Simulation summary

PBE gives Li2NH [Pnma] an average volume per atom of 8.5 Å3/atom. PBEsol gives Ti2TaWN2 [P4mm] an average volume per atom of 12.0 Å3/atom. PW91 predicts that antifluorite K2Se [Fm-3m] has an average volume per atom of 38.2 Å3/atom. Experimentally, it has a volume of 37.69 Å³/atom (diffraction). PBE gives ZrGeO4 [#88] an average volume per atom of 10.8 Å3/atom. Experiment gives ZrGeO4 (I41/a) a volume of 10.41 Å³/atom (diffraction). PBEsol gives L21 ZrPd2Al an average volume per atom of 16.3 Å3/atom. PBEsol predicts that B2 RuAl [Pm-3m] has an average volume per atom of 13.2 Å3/atom. As measured, RuAl (Pm-3m) has a volume of 13.39 Å³/atom (diffraction). r²SCAN+U predicts that Li2CrVO4 [#10] has an average volume per atom of 8.8 Å3/atom. revPBE+D3(BJ) gives antifluorite Rb2S [#225] an average volume per atom of 39.4 Å3/atom. Experimentally, it has a volume of 37.31 Å³/atom (diffraction). r2SCAN gives Rb3Au7 [#65] an average volume per atom of 27.6 Å3/atom. In experiments on it, the volume is 26.89 Å³/atom (diffraction). r²SCAN+rVV10 gives Ba2H2Te [#164] an average volume per atom of 29.9 Å3/atom. r2SCAN predicts that 3C-SiC has an average volume per atom of 10.3 Å3/atom. As measured, it has a volume of 10.35 Å³/atom (diffraction). PBEsol predicts that L12 AuAg3 [#221] has an average volume per atom of 16.7 Å3/atom. PET-MAD-S 1.6 (machine-learned potential) gives ordered In0.5Sc0.5N [#59] an average volume per atom of 11.9 Å3/atom. r²SCAN+rVV10 predicts that LuScAs2 [#166] has an average volume per atom of 21.4 Å3/atom. r²SCAN+rVV10 predicts that Li2CeBr4Cl2 [C2/m] has an average volume per atom of 27.1 Å3/atom. PBE+D3 predicts that PbSnO2 [P4mm] (+2% uniaxial strain along [001]) has an average volume per atom of 20.1 Å3/atom. PBEsol gives RuCuAl4 [I422] an average volume per atom of 15.0 Å3/atom. r2SCAN gives ordered Rb0.5Na0.5MgF3 [#146] an average volume per atom of 12.6 Å3/atom. r²SCAN+rVV10 gives RbInBr2 [Amm2] an average volume per atom of 34.7 Å3/atom. r2SCAN gives IrZn6 [#65] an average volume per atom of 14.8 Å3/atom. r2SCAN predicts that LiThGeAs [#129] has an average volume per atom of 21.2 Å3/atom. r2SCAN predicts that Mo2SbS2 [#11] has an average volume per atom of 19.2 Å3/atom. In experiments on it, the volume is 18.68 Å³/atom (diffraction). PW91 predicts that HfTaCN [#156] has an average volume per atom of 11.5 Å3/atom. r2SCAN gives SrCoRhSi2 [#119] an average volume per atom of 17.3 Å3/atom. r²SCAN+rVV10 predicts that La3Sn [#221] has an average volume per atom of 31.4 Å3/atom. As measured, La3Sn (Pm-3m) has a volume of 33.65 Å³/atom (diffraction). PBEsol gives GaBAs2 [R3m] an average volume per atom of 18.0 Å3/atom. LDA predicts that hcp Sn has an average volume per atom of 26.2 Å3/atom. Experiment gives Sn (I41/amd) a volume of 27.05 Å³/atom (diffraction). PBEsol gives Ca2BeN2 [#139] an average volume per atom of 14.2 Å3/atom. LDA gives marcasite FeS2 an average volume per atom of 12.9 Å3/atom. As measured, it has a volume of 13.61 Å³/atom (diffraction). PBEsol predicts that Cs6OBr4 [#167] has an average volume per atom of 41.4 Å3/atom. r2SCAN gives KYGeS4 [#4] an average volume per atom of 25.6 Å3/atom. r²SCAN+rVV10 gives Cs2Zr(PO4)2 [P-3m1] an average volume per atom of 18.5 Å3/atom.